Simulation summary

crystal  symmetry  system  experiment  method  remark  result
ordered In0.8Al0.2P0.4As0.6  Cm, #8  -  -  HSEsol  -  theoretical widest gap in the density of states around EF 0.837 eV; theoretical occupied-unoccupied gap 0.837 eV
ordered MoS1.25Se0.5Te0.25  -  Cl(Se) (site 2 of 2) in a sheet, 1 out of 8  -  HSE06  -  theoretical widest gap in the density of states around EF 1.123 eV; theoretical occupied-unoccupied gap 1.123 eV; total spin moment ms of the cell 1 μB; largest local magnetic moment (spin contribution) 0.713 μB
CsGeBrI2  P1  Se substituting for I, 1 in 14  -  HSE06  -  theoretical widest gap in the density of states around EF 1.266 eV; theoretical occupied-unoccupied gap 0.000 eV
NaBiF6  R-3, #148  F(i)^0, 32-atom supercell  -  PBEsol  doubtful: it relaxed to a cell whose proportions differ from the given one's by over 8%  theoretical widest gap in the density of states around EF 1.648 eV; theoretical occupied-unoccupied gap 1.136 eV
Li2MgGeTe4  I-4, #82  I(Te), 1 out of 16  -  HSE06  -  theoretical widest gap in the density of states around EF 0.662 eV; theoretical occupied-unoccupied gap 0.652 eV; total spin moment ms of the cell 1 μB; largest local magnetic moment (spin contribution) 0.238 μB
CdCN2  R-3m  Mo substituting for Cd, 1 in 8  -  HSE06  doubtful: the moment doesn't fit the electron count, so bands are partly filled on this k-mesh  theoretical widest gap in the density of states around EF 2.452 eV; theoretical occupied-unoccupied gap 0.000 eV; total spin moment ms of the cell 2.748 μB; largest local magnetic moment (spin contribution) 2.376 μB
SnHfGe2O7  C2, #5  -  -  GW (G0W0@r²SCAN)  -  theoretical widest gap in the density of states around EF 4.533 eV; theoretical occupied-unoccupied gap 4.533 eV
ordered SrZr0.5Ti0.5O3  C2/m, #12  -  -  sX-LDA  -  theoretical widest gap in the density of states around EF 4.120 eV; theoretical occupied-unoccupied gap 4.120 eV
In5As3S3  Pm, #6  -  -  PBEsol+D3(BJ)  -  theoretical widest gap in the density of states around EF 0.367 eV; theoretical occupied-unoccupied gap 0.367 eV
Y2GeMoO8  I-4, #82  -  -  DD-RSH-CAM  -  theoretical widest gap in the density of states around EF 5.095 eV; theoretical occupied-unoccupied gap 5.095 eV
Ag2BiO3  Pnn2, #34  Br(O) (site 1 of 3), 1 out of 12  undoped Ag2BiO3 (orthorhombic Pnn2): band gap = 1.25 eV (ceramic, spectroscopic ellipsometry)  OFR2  -  theoretical widest gap in the density of states around EF 0.874 eV; theoretical occupied-unoccupied gap 0.163 eV
CaPb2SnTe4  P2/m, #10  Sn(Te)^0 (next to 1 Ca, 3 Pb and 2 Sn), 32-atom supercell  -  HSE06  doubtful: the moment doesn't fit the electron count, so bands are partly filled on this k-mesh  theoretical widest gap in the density of states around EF 0.575 eV; theoretical occupied-unoccupied gap 0.000 eV; total spin moment ms of the cell 1 μB; largest local magnetic moment (spin contribution) 0.186 μB